## Cs2PtI6 [Fm-3m]
optB88-vdW results
bulk modulus: 14 GPa

## Mg4H3F5 [Imm2]
PBEsol results
bulk modulus: 78 GPa

## Ta2WN3 [P-62m]
r2SCAN results
bulk modulus: 335 GPa

## BeCl2 (beryllium chloride) [P3121]
PBEsol results
bulk modulus: 22 GPa

## CeRh4B4 [P42/nmc]
r2SCAN results
bulk modulus: 243 GPa

## cubic BAs [F-43m], +0.75% biaxial strain in the (001) plane
PBEsol results
bulk modulus: 134 GPa
measured: unstrained BAs (zinc blende, F-43m): bulk modulus = 148 GPa

## K2PtBr4 [P4/mmm]
PET-OMAD-S (machine-learned potential) results
bulk modulus: 12 GPa

## MoRu2Al [Fm-3m]
PBEsol results
bulk modulus: 266 GPa

## TiNb2 [P-3m1]
MACE-MPA-0 (machine-learned potential) results
bulk modulus: 140 GPa

## fluorite-type PtGa2, at the lattice parameters of AuGa2
PBE results
bulk modulus: 61 GPa

## Ni2RhPtSi2 [P-62m]
r2SCAN results
bulk modulus: 231 GPa

## CsIO4 (cesium periodate) [I41/a]
r2SCAN results
bulk modulus: 19 GPa